DFT results

TlBiSe2 in R-3m; GGA-PBEsol; lowest optical phonon at the zone centre (negative if imaginary): 46.07 cm⁻¹; mean linear thermal expansion coefficient at 300 K: 19.00 10⁻⁶/K; mean Grüneisen parameter at 300 K: 1.712; heat capacity at constant pressure at 300 K: 101.00 J/(mol K); entropy at 298.15 K: 202.20 J/(mol K)
BeMgZnTe3 in P3m1; PET-OMAD-S (machine-learned potential); lowest optical phonon at the zone centre (negative if imaginary): 34.94 cm⁻¹; mean linear thermal expansion coefficient at 300 K: 7.620 10⁻⁶/K; thermal expansion coefficient across the c axis at 300 K: 7.814 10⁻⁶/K; thermal expansion coefficient along the c axis at 300 K: 7.231 10⁻⁶/K; mean Grüneisen parameter at 300 K: 0.751; heat capacity at constant pressure at 300 K: 138.36 J/(mol K)
LaYIrI in P-3m1; a learned potential, harmonic, on a structure that the potential relaxed and DFT didn't; ratio of the lowest phonon gap's upper edge to its lower (1 if there is no gap) by a learned potential: 1; zero-point energy by a learned potential: 18.6 meV per atom; vibrational entropy at 298 K by a learned potential: 182.8 J/(mol K)
wurtzite boron nitride (BN); GGA-PBEsol; entropy at 298.15 K: 6.812 J/(mol K) [observed: BN (phase not stated): standard entropy 3.67 cal/(mol K) (298 K)]
CaRu2P2 in I4/mmm; PET-OMAD-S (machine-learned potential); lowest optical phonon at the zone centre (negative if imaginary): 163.6 cm⁻¹; mean linear thermal expansion coefficient at 300 K: 10.44 10⁻⁶/K; mean Grüneisen parameter at 300 K: 1.335; heat capacity at constant pressure at 300 K: 111.45 J/(mol K); entropy at 298.15 K: 126.45 J/(mol K)
rhombohedral aluminium carbide (Al4C3), under an applied pressure of 20 GPa; PET-OMAD-S (machine-learned potential); entropy at 298.15 K: 79.52 J/(mol K) [observed: Al4C3 (R-3m) at ambient pressure: standard entropy 21.26 cal/(mol K) (298 K)]
MgCuSn in P4/nmm; PET-MAD, harmonic (on a structure that the potential relaxed and DFT didn't); ratio of the lowest phonon gap's upper edge to its lower (1 if there is no gap) by a learned potential: 1.13; zero-point energy by a learned potential: 26.6 meV per atom; vibrational entropy at 298 K by a learned potential: 114.6 J/(mol K); harmonic heat capacity at 298 K by a learned potential: 71.4 J/(mol K)
PdAs2 in Pa-3; PET-OMAD-S (machine-learned potential); lowest optical phonon at the zone centre (negative if imaginary): 92.47 cm⁻¹; mean linear thermal expansion coefficient at 300 K: 9.714 10⁻⁶/K; mean Grüneisen parameter at 300 K: 1.609; heat capacity at constant pressure at 300 K: 70.89 J/(mol K); entropy at 298.15 K: 92.73 J/(mol K)
Rh3Te4 in C2/m, element: Te; r2SCAN+rVV10, harmonic, at constant volume; harmonic heat capacity at 298 K by r2SCAN: 168.0 J/(mol K)
Zr3Nb2Si3N in P63/mcm; PBEsol, quasi-harmonic to first order, at constant pressure, with the electrons' part, if any; heat capacity at constant pressure at 300 K by PBEsol: 198.9 J/(mol K)
Cu3AlIn2O6 in C2/m; GGA-PBEsol; mean linear thermal expansion coefficient at 300 K: 4.651 10⁻⁶/K; mean Grüneisen parameter at 300 K: 0.751; heat capacity at constant pressure at 300 K: 234.6 J/(mol K); entropy at 298.15 K: 262.2 J/(mol K)
Al2SbP in P-4m2; GGA-PBEsol; mean linear thermal expansion coefficient at 300 K: 3.624 10⁻⁶/K; mean Grüneisen parameter at 300 K: 0.495; heat capacity at constant pressure at 300 K: 87.72 J/(mol K); entropy at 298.15 K: 109.92 J/(mol K)
BAl2As3 in P3m1; PET-OMAD-S (machine-learned potential); entropy at 298.15 K: 151.86 J/(mol K)
VW in Pm-3m; GGA-PBEsol; mean linear thermal expansion coefficient at 300 K: 5.775 10⁻⁶/K; mean Grüneisen parameter at 300 K: 1.681; heat capacity at constant pressure at 300 K: 47.10 J/(mol K); entropy at 298.15 K: 57.36 J/(mol K)
YSiH in Cmcm, element: H; r2SCAN, harmonic; ratio of the lowest phonon gap's upper edge to its lower (1 if there is no gap) by r2SCAN: 1.04; zero-point energy by r2SCAN: 83.7 meV per atom; vibrational entropy at 298 K by r2SCAN: 57.0 J/(mol K); mean frequency of H's vibrations by r2SCAN: 912 cm⁻¹; mean force constant of H by r2SCAN: 50 N/m; root-mean-square displacement of H along one axis at 0 K by r2SCAN: 0.1365 Å
TlSrI3 in R3c; a learned potential, harmonic, at constant volume, on a structure that the potential relaxed and DFT didn't; harmonic heat capacity at 298 K by a learned potential: 123.5 J/(mol K)
GeSi in P63mc, temperature: 300; PET-OMAD, anharmonic (SCPH), at 300 K, on a structure that the potential relaxed and DFT didn't; volume at 300 K by SCPH in a learned potential: 21.34 Å³ per atom; vibrational entropy at 300 K by SCPH in a learned potential: 52.8 J/(mol K)
silver(I) bromide (AgBr) in P63/mmc, element: Ag; a learned potential, harmonic, at constant volume, on a structure that the potential relaxed and DFT didn't; harmonic heat capacity at 298 K by a learned potential: 49.2 J/(mol K) [observed: AgBr (Fm-3m): heat capacity 52.4 J/(mol K) (298.15 K, evaluated compilation)]
silver bismuth telluride (AgBiTe2) in R-3m; GGA-PBEsol; lowest optical phonon at the zone centre (negative if imaginary): 61.70 cm⁻¹; mean linear thermal expansion coefficient at 300 K: 18.66 10⁻⁶/K; mean Grüneisen parameter at 300 K: 2.256; heat capacity at constant pressure at 300 K: 102.84 J/(mol K); entropy at 298.15 K: 206.84 J/(mol K) [observed: AgBiTe2 (phase not stated): linear thermal expansion coefficient 25 10⁻⁶/K (below 120 C, room-temperature phase)]
Y2ScIr in Pnma; a learned potential, quasi-harmonic to first order, at constant pressure, on a structure that the potential relaxed and DFT didn't; heat capacity at constant pressure at 300 K by a learned potential: 97.2 J/(mol K)
HgAl2Te4 in I-4; GGA-PBEsol; lowest optical phonon at the zone centre (negative if imaginary): 41.98 cm⁻¹; mean linear thermal expansion coefficient at 300 K: 8.806 10⁻⁶/K; mean Grüneisen parameter at 300 K: 0.648; heat capacity at constant pressure at 300 K: 165.76 J/(mol K); entropy at 298.15 K: 294.91 J/(mol K)
cadmium telluride (CdTe); GGA-PBEsol; mean linear thermal expansion coefficient at 300 K: 5.268 10⁻⁶/K; mean Grüneisen parameter at 300 K: 0.557; heat capacity at constant pressure at 300 K: 48.82 J/(mol K); entropy at 298.15 K: 95.02 J/(mol K) [observed: linear thermal expansion coefficient 4.9 10⁻⁶/K (zincblende, average), Grüneisen parameter -0.85 (limit T to 0 K, from thermal data), heat capacity 49.89 J/(mol K) (298.15 K), standard entropy 100 J/(mol K) (single crystal, 298 K)]
L21 NbRu2Al, under an applied pressure of 6 GPa; GGA-PBEsol; lowest optical phonon at the zone centre (negative if imaginary): 215.1 cm⁻¹; mean linear thermal expansion coefficient at 300 K: 5.394 10⁻⁶/K; mean Grüneisen parameter at 300 K: 1.686; heat capacity at constant pressure at 300 K: 90.44 J/(mol K); entropy at 298.15 K: 99.64 J/(mol K)
CeMoBO6 in P21/c; harmonic phonons (r2SCAN+U, with PBEsol+U's Born charges); mean phonon frequency by r2SCAN+U: 452 cm⁻¹; top of the phonon spectrum by r2SCAN+U: 1455 cm⁻¹; zero-point energy by r2SCAN+U: 84.1 meV per atom; harmonic heat capacity at 298 K by r2SCAN+U: 154.8 J/(mol K)